Ti6Si7Ni16 (Fm-3m, Z = 4, powder X-ray diffraction) by measurement -> unit cell volume 1426 Å³
Cd (hcp, P63/mmc, 2 atoms per cell, 298 K) by measurement -> unit cell volume 43.16 Å³
LaMgTl (P-62m, Z = 3, diffraction) by measurement -> unit cell volume 252.6 Å³
BaCO3 (Pnma, 20 atoms per cell, diffraction) by measurement -> unit cell volume 304.6 Å³